| Compound | Symmetry | System | Functional | Remark | Result | measured |
|---|---|---|---|---|---|---|
| C2/m Ni3Sn4(001) on R-3m CuAlO2(01-12) | - | - | r2SCAN+rVV10 | - | shortest distance across the interface 2.09 Å; dipole potential step across the interface 0.76 eV | - |
| Ga2SiTe | I-42d, tetragonal | - | r2SCAN and r2SCAN+rVV10 | - | ordinary index of refraction no (E ⊥ c) 3.506; index of refraction for c-polarized light 3.468 | - |
| Mg2CoRh5B2 | P4/mbm, tetragonal | dilute solid solution of manganese | DFT (r2SCAN) | it replaces Co | enthalpy of dissolution per solute atom at saturation -0.16 eV; volume difference relative to the pure host 2.5 Å³ per solute atom; impurity magnetic moment 3.9 μ_B | - |
| Rb2Zr(AsO4)2 | P-3, trigonal | - | DFT (r2SCAN) | - | energy above hull (E_hull) 0.0 meV per atom; cohesive energy of the solid 4.92 eV atom⁻¹; density ρ 3.74 g/cc | - |
| gamma-orthorhombic boron | - | Li_{i}, Δμ at the growth limit of lowest defect ΔHf | r2SCAN with HSE06 band edges | - | formation energy (EF = Eg/2) 1.85 eV | - |
| HoCuS2 | Pnma, orthorhombic | Ho_{i} | r2SCAN with HSE06 band edges | - | ZPL position for hole capture by a center of charge +2 1.66 eV; lattice reorganization energy λ (h⁺ capture, initial q = +2) 0.37 eV; average phonon energy for hole capture in charge state +2 23 meV; lower limit of the Huang-Rhys parameter for hole capture at q = +2 16.5; classical barrier for nonradiative hole capture in charge state +2 1.11 eV; luminescence peak if a centre of charge +2 captures a hole radiatively 1.28 eV | - |
| film of tetragonal ZnGeP2 (110) on cubic CeO2 (110) | - | - | r2SCAN+rVV10 with HSE06 band edges | - | VBM of the film relative to the substrate 2.60 eV; CBM of the film relative to the substrate 0.99 eV | - |
| V(PO4)Cl | C2/c, monoclinic | - | r2SCAN+U | - | Cl-site Vzz 14.3 ×10²¹ V/m²; asymmetry parameter η of the Cl EFG tensor 0.98; unsigned quadrupole coupling constant (QCC) of Cl 28.2 MHz; maximum chlorine nuclear quadrupole resonance (NQR) frequency 16.2 MHz | - |
| glassy As31Ge27S27Se15 | - | - | r2SCAN with HSE06's shift | a learned potential made the glass | index of refraction at 1550 nm 2.970 | - |
| Sr3GeO | Imma, orthorhombic | - | r2SCAN + spin-orbit coupling | The undoped crystal's own electrons and holes change the coefficient by 10 μV/K or more up to 10¹⁸ per cm³ at 600 K and up to 10¹⁹ at 900 K, and the second set's often at heavier doping and lower temperature too. Those values hang on the gap, and on giving electrons and holes the same relaxation time. r2SCAN usually makes a gap too narrow. HSE06 gives these bands a gap of 0.56 eV | undoped Seebeck coefficient α at 300 K (scattering rate ∝ DOS) 278 μV K⁻¹; undoped Seebeck coefficient α at 600 K (scattering rate ∝ DOS) 83 μV K⁻¹; undoped Seebeck coefficient α at 900 K (scattering rate ∝ DOS) 20 μV K⁻¹ | - |
| Rb2PuBr4 | C2/m, monoclinic | - | r2SCAN+rVV10 | - | magnetic moment per atom 0.86 μB per atom | - |
| film of cubic Sc3InN (100) on fcc Cu (111), coincidence cell 3 | - | - | r2SCAN+rVV10 | - | work of separation per unit area 2.73 J/m²; shortest distance across the interface 2.31 Å; contact potential across the interface -1.61 eV | - |
| La2Ta3O8S2 | Pnnm, orthorhombic | - | DFT (r2SCAN) | - | elastic constant C44 73.5 GPa; elastic constant C55 74.5 GPa; elastic constant C66 50.6 GPa | - |
| Na2MgSn | P63/mmc, hexagonal | - | DFT (r2SCAN) | - | formation enthalpy -0.29 eV atom⁻¹ | - |
| CoNbTe2 | P21/c, monoclinic | - | r2SCAN+rVV10 | - | Fermi-level density of states g(EF) in the presence of SOC 0.47 per eV per atom | - |
| InB7P6As2 | P3m1, trigonal | - | r2SCAN+D3(BJ) | - | cell length a 3.176 Å; unit cell dimension c 24.81 Å; density ρ 4.031 g/cc; nearest-neighbor distance averaged over all atoms 2.011 Å; minimum first-shell distance around P 1.942 Å; largest P–ligand distance in the first coordination shell 1.977 Å | - |
| SrAl2O(BO3)2 | R-3c, rhombohedral | - | DFT (r2SCAN) | - | mean atomic volume 13.9 Å³ per atom | volume 13.76 Å³/atom (diffraction) |
| ReAl12 | Im-3, cubic | - | Eliashberg theory (on r2SCAN's linear response, with PBEsol's spin-orbit correction) | - | γ (r2SCAN, with SOC correction if any) 8.23 mJ/(mol K²); r2SCAN superconducting critical temperature from the anisotropic Eliashberg equations with any spin–orbit coupling (SOC) correction applied 0.0 K; λ 0.24; Tc from the isotropic Eliashberg equations using r2SCAN with any SOC correction applied 0.0 K; electron–phonon coupling constant times mean square phonon energy (r2SCAN, including any spin–orbit correction) 238 meV²; logarithmic average phonon frequency ω_log 27.0 meV | - |
| AgHg2BS4 | Pmn21 | (010) surface, ending in S over Ag | DFT (r2SCAN) | - | mean of the two principal surface stresses (tension positive) 0.3 N/m | - |
| Sc2Hf4Sn3N3 | C2/c, monoclinic | - | DFT (r2SCAN) | - | ħω_p 4.31 eV; root-mean-square Fermi velocity 5.67 ×10⁵ m/s; ρλ 16.6 ×10⁻¹⁶ Ω m²; minimum plasma energy ħω_p 2.98 eV; ħω_p (max) 4.86 eV; product of resistivity and electron mean free path along the most favourable axis 13.9 ×10⁻¹⁶ Ω m² | - |
| LiBe4H5(BH4)4 | I-4 | - | DFT (r2SCAN) | - | density ρ 0.34 g/cc; cohesive energy of the solid 3.14 eV atom⁻¹ | - |
| KAg2PS4 | I-42m, tetragonal | - | DFT (r2SCAN) | - | frequency of the strongest IR mode 522 cm⁻¹; integrated molar absorption coefficient of the strongest IR band 988 km/mol; total infrared intensity 2213 km/mol; highest longitudinal-optic (LO) polar mode frequency 546 cm⁻¹ | - |
| PbGe3O8 | P2/m, monoclinic | lattice fixed to that of SnGe3O8 | TPSSh | - | calculated energy gap 1.89 eV | - |
| KU2Se6 | Pnma, orthorhombic | - | hybrid DFT (HSE06) | - | calculated Eg (direct) 1.94 eV | - |
| chromium(II) chloride | Pnnm, orthorhombic | - | RPBE | it relaxed far from the starting structure; in its own antiferromagnetic order | magnetic moment per atom 0.00 μB per atom | - |
| Sr2TaO3N | Cmcm | electrons | r2SCAN + spin-orbit coupling | - | Seebeck coefficient α for a doping density of 1e+18/cm³ at 900 K -577 μV K⁻¹; Seebeck coefficient α for a doping density of 1e+19/cm³ at 900 K -380 μV K⁻¹; Seebeck coefficient α for a doping density of 1e+20/cm³ at 900 K -183 μV K⁻¹ | - |
| Ba2GeTe2Se2 | P21/m, monoclinic | Fe_{Ge} | r2SCAN+rVV10 with HSE06 band edges | - | unpaired-electron count n_unp at a net charge of 0 4; unpaired-electron count n_unp at a net charge of -1 5 | - |
| Sn2(SO4)3 | P-1, triclinic | - | DFT (r2SCAN) | - | elastic constant C24 4.3 GPa; elastic constant C25 -1.8 GPa; elastic constant C26 -11.6 GPa; elastic constant C34 -0.1 GPa; elastic constant C35 0.0 GPa; elastic constant C36 5.7 GPa | - |
| InGaAlSb3 | Imm2, orthorhombic | holes | HSE06 + spin-orbit coupling | - | maximum PF/τ at 300 K 4.5 ×10¹⁰ W/(m K² s); maximum PF/τ at 900 K 27 ×10¹⁰ W/(m K² s) | - |
| LiAuGa2O4 | P-3m1 | Zn on Ga's site | a hydrogen-like model (on r2SCAN's band mass) | a hydrogen-like estimate | dopant acceptor ionization energy EA − EV 0.03 eV; energy separation between the deepest defect level and the nearest band edge 0.03 eV | - |
| lithium permanganate | P21/c, monoclinic | - | r2SCAN+rVV10 | - | bulk modulus K 40 GPa | - |
| CaMg2Bi2 | P-3m1, trigonal | - | r2SCAN+rVV10 | - | average on-site IFC (Ca) 47 N/m; average on-site IFC (Mg) 64 N/m; average on-site IFC (Bi) 89 N/m | - |